First-principles data

Q: What does DD-r²SCANH with spin-orbit coupling give for cubic zinc indium sulfide (#227)?
A: The offset of the lowest direct gap above the band gap computed with DD-r²SCANH is 0.10 eV.

Task: estimate the DFT-PBEsol result for hexagonal close-packed silver (at 3 GPa).
Answer: in-plane ρλ product 7.787 10⁻¹⁶ Ω m² and ρλ along the c-axis 8.625 10⁻¹⁶ Ω m²

As measured, TiC (Fm-3m) has a formation enthalpy of -185 kJ/mol (NaCl type, 298 K).
Task: estimate the DFT-PBEsol result for rock salt titanium carbide.
Answer: formation energy from the elements -0.93 eV/atom

Q: What does r²SCAN+rVV10 give for NaAs2F7 (#58)?
A: The formation energy from the elements is -2.42 eV/atom.

Q: What does r²SCAN+U+rVV10 give for Ag7V2O2Cl9 (Immm)?
A: The largest atomic magnetic moment is 1.60 μB, the saturation magnetization is 0.00 T, the spin polarization ratio at the Fermi energy (absolute value) is 0.0 % and the energy by which FM order is favored over the best competing order is -7.1 meV per magnetic atom.

Task: estimate the r²SCAN+rVV10 result for KYO2 (R-3m).
Answer: crystallographic density Dx 4.20 g/cm3 and E_coh 5.81 eV/atom

Q: What does RPBE give for rock-salt ScS (Fm-3m) (+3% biaxial strain in the (111) plane, other dimensions held)?
A: The in-plane ρλ product is 9.376 10⁻¹⁶ Ω m², the ρλ along the c-axis is 9.565 10⁻¹⁶ Ω m², the E_strain is 19.08 meV per atom and the avg. in-plane stress (+ = tension) is 5.363 GPa.

Experimentally, La2CoMnO6 (P21/c) has a saturation moment per atom of 0.568 μB (powder, 5 K, vibrating-sample magnetometry at 5 T).
Task: estimate the r²SCAN+U result for La2CoMnO6 (lanthanum cobalt manganite) (#12).
Answer: net magnetic moment μ 0.60 μB per atom

Task: estimate the r²SCAN+rVV10 result for HgAs2O6 (#162).
Answer: net magnetic moment μ 0.00 μB per atom

Task: estimate the DFT-r2SCAN result for CrW3N6 (#12).
Answer: bulk modulus K 316 GPa

Q: What does DFT-r2SCAN give for CrCoSi (#62)?
A: The bulk modulus K is 169 GPa.

Q: What does r²SCAN+rVV10 give for Hg3TaF6 (P-31m)?
A: The net magnetic moment μ is 0.00 μB per atom.

Task: estimate the r²SCAN+rVV10 result for Rb2ThF6 (#189).
Answer: crystallographic density Dx 5.63 g/cm3 and E_coh 5.41 eV/atom

Task: estimate the PBE+D4 result for ordered Cd0.25Hg0.5Zn0.25S(010) surface (#8) (4.1 Å film).
Answer: surface electron affinity (EA) 4.15 eV

Task: estimate the DFT-r2SCAN result for La2PtCuSn4 (#121).
Answer: crystallographic density Dx 8.45 g/cm3, E_hull (compound itself excluded from the hull) 173 meV per atom, E_coh 4.40 eV/atom and DOS at the Fermi level 0.72 per eV per atom

In the lab, TaSe2 (P63/mmc) shows a band gap of 0 eV (a metal, no gap).
Q: What does r²SCAN+rVV10 give for 1T-tantalum diselenide?
A: The calculated energy band gap is 0.00 eV.